r²SCAN0 run on perovskite ErFeO3 (remark: 4f levels left out) finished: computed E_gap = 5.2 eV; vs lab value: ErFeO3 (Pnma): band gap = 2.1 eV (nanostructure)
HSE06 run on Sr2Ca6Mn7FeO24 (space group Amm2) finished: computed E_gap = 0.0 eV
PBEsol+D3 run on Bi2O2Se (space group I4/mmm), +3% biaxial strain in the (110) plane finished: computed E_gap = 0.3 eV
WC run on V2Ru (space group P-3m1), keeping the Ta2Ru lattice finished: computed E_gap = 0.0 eV
sX-LDA run on LiAgBiAsO6 (space group R3) finished: computed E_gap = 2.0 eV
HSE06 run on Ba2Ge2Te5 (space group Pna21) finished: computed E_gap = 1.4 eV
HSE06 run on Pd7InSb2As2 (space group C2/m) finished: computed E_gap = 0.0 eV
HSE06 run on AsSBr (space group P21/c) finished: computed E_gap = 2.8 eV; vs lab value: AsSBr (phase not stated): optical gap = 2.67 eV (absorption edge)
HSE06 run on K2Te4O9 (space group P21/c) finished: computed E_gap = 4.2 eV
DD-RSH-CAM with spin-orbit coupling run on BaGaF5 (space group P212121) finished: computed E_gap = 12.4 eV
DD-RSH-CAM run on SnHfSiGeO7 (space group P1) finished: computed E_gap = 5.2 eV
HSE06 run on Li3AuS2 (space group R32) finished: computed E_gap = 3.9 eV